Al4As2Se3 (space group Cm) by r2SCAN+rVV10 -> density 3.82 g/cm³, energy above competing phases 6 meV/atom, cohesive energy 4.06 eV/atom
Zr<sub>6</sub>O<sub>11</sub> (space group #25), (011) facet, top layer O, then O, 2 Zr, O, O, O, O, 2 Zr, O, O, O and O, from the bulk band edges by r2SCAN -> surface electron affinity 2.36 eV
NiPt<sub>2</sub>Fe (space group #123), -2.25% uniaxial strain parallel to [001] by EAM (force field) -> lowest optical phonon at the zone centre (negative if imaginary) 102.5 cm⁻¹
ordered Mg<sub>0.5</sub>Cd<sub>0.5</sub>Br<sub>2</sub> (space group #166), ion: Mn2+, site: Mg by r2SCAN+U, scaled to measurement -> energy of Mn²⁺'s emission from r2SCAN+U 1.977 eV
Co<sub>9</sub>MgLa<sub>2</sub> (space group #160) by r2SCAN -> log moment slope with log volume 0.75, hydrostatic bulk modulus 106 GPa
CaMgAu2 (space group P4/mmm), +3.6% shear strain between [100] and [001] by PET-MAD-S 1.6 (machine-learned potential) -> lowest optical phonon at the zone centre (negative if imaginary) 55.21 cm⁻¹
La<sub>4</sub>N<sub>2</sub>Te<sub>3</sub> (space group #62), evaluated at temperature T = 600 K by r2SCAN+rVV10 -> median free path (heat carriers) 9.2 nm, median speed (heat carriers) 1.9 km/s, median lifetime (heat carriers) 4.8 ps
PtTe2 (space group P-3m1) by r2SCAN -> phonon energy below which half of the resistivity at 77 K lies 12 meV
Ni<sub>14</sub>MgY<sub>3</sub> (space group #160) by r2SCAN -> bulk modulus 152 GPa
KCuCl2 (space group R-3m), +2% biaxial strain in the (0001) plane by r2SCAN -> lowest optical phonon at the zone centre (negative if imaginary) 86.74 cm⁻¹, mean electronic relative permittivity 2.214, long-wavelength refractive index (mean over directions) 1.488, birefringence (extraordinary less ordinary index) 0.123
amorphous Ge38Ga6S33Se23 by HSE06 (remark: a learned potential made the glass) -> calculated gap without tail states 2.251 eV
ordered Y<sub>3</sub>SiTe<sub>0.5</sub>Se<sub>1.5</sub> (space group #12) by r2SCAN+rVV10 -> states at the Fermi level 0.29 per eV per atom
Co<sub>3</sub>Ti (space group #139) by LDA (remark: doubtful: it includes the strain energy of another functional's geometry) -> energy of formation -0.32 eV/atom
Sb<sub>2</sub>B<sub>3</sub>N<sub>5</sub> (space group #119) by MACE-MPA-0 (machine-learned potential) -> lowest optical phonon at the zone centre (negative if imaginary) -70.44 cm⁻¹
CuBaBr<sub>3</sub> (space group #14) by r2SCAN+rVV10 -> volume 29.5 Å³/atom
NpInCsCl<sub>6</sub> (space group #149) by r2SCAN+U -> field gradient Vzz (Cs) 0.51 ×10²¹ V/m², field gradient's asymmetry (Cs) 0.00, quadrupole coupling size (Cs) 0.042 MHz, highest NQR line (Cs) 0.009 MHz, field gradient Vzz (In) 1.98 ×10²¹ V/m², field gradient's asymmetry (In) 0.00
MgZnGa (space group P63/mmc) by HSE06 -> volume 18.0 Å³/atom
LaZr2Sn (space group Cmcm) by r2SCAN -> elastic constant (C44) 33.6 GPa, elastic constant (C55) 63.2 GPa, elastic constant (C66) 35.2 GPa
RbTl<sub>3</sub>S<sub>2</sub> (space group #115), at a pressure of 0.5 GPa by r2SCAN -> volume 33.6 Å³/atom
PtPdLaGe<sub>2</sub> (space group #129) by r2SCAN -> field gradient Vzz (La) 3.81 ×10²¹ V/m², field gradient's asymmetry (La) 0.00, quadrupole coupling size (La) 19.0 MHz, highest NQR line (La) 4.06 MHz, field gradient Vzz (Pd) 2.72 ×10²¹ V/m², field gradient's asymmetry (Pd) 0.00
Sn<sub>3</sub>GaY<sub>4</sub> (space group #25) by r2SCAN -> energy of formation -0.83 eV/atom
AgAuZn (space group Imm2) by r2SCAN -> mean Bader basin volume (Ag) 16.8 Å³, mean Bader basin volume (Au) 19.8 Å³, mean Bader basin volume (Zn) 12.0 Å³
TaAl3 on ZnO(10-10) by r2SCAN with HSE06 band edges (remark: this method failed its lab check) -> electron barrier -0.46 eV, hole barrier 2.96 eV
GaPdO<sub>2</sub> (space group #194) by PBEsol -> density of states within about 0.4 eV of the Fermi level 0.173 states/eV per atom
AlCuNiZr (space group #216), Pb substituting for Al (Pb<sub>Al</sub>), 1 out of 8 by r2SCAN+rVV10+SOC -> density of states within about 0.4 eV of the Fermi level 0.389 states/eV per atom
CrCuO<sub>2</sub> (space group #166) by optB86b-vdW, Reuss's bound, as under hydrostatic pressure -> bulk modulus 133 GPa; vs observed: bulk modulus 156.7 GPa (powder, high-pressure X-ray diffraction)
VRb<sub>2</sub>CsO<sub>4</sub> (space group #31) by r2SCAN -> energy above hull 45 meV/atom, cohesive energy 4.58 eV/atom, density 3.75 g/cm³
VTi<sub>3</sub>B<sub>4</sub> (space group #8), -0.75% uniaxial strain parallel to [100] by optB88-vdW -> density of states within about 0.2 eV of the Fermi level 0.503 states/eV per atom
xifengite (Fe<sub>5</sub>Si<sub>3</sub>), (11-22) facet by r2SCAN -> surface energy 1.92 J/m2
IrCoMnSi (space group #216) by r2SCAN -> highest phonon frequency 367 cm-1, mean phonon frequency 221 cm-1, Debye temperature of the mean phonon frequency 424 K, widest phonon gap 43 cm-1, zero point energy 41.1 meV/atom, isochoric specific heat at 298 K 0.269 J/(g K)
RhTbSi<sub>3</sub> (space group #107) by r2SCAN -> states at the Fermi level per eV per atom of its element (Tb 5d) 0.29, states at the Fermi level per eV per atom of its element (Rh 4d) 0.26, states at the Fermi level per eV per atom of its element (Si 3p) 0.21
BaSc2Se4 (space group Cmcm) by r2SCAN+rVV10 -> electron mass (along a) 0.31 m_e, electron mass (along b) 0.68 m_e, electron mass (along c) 1.1 m_e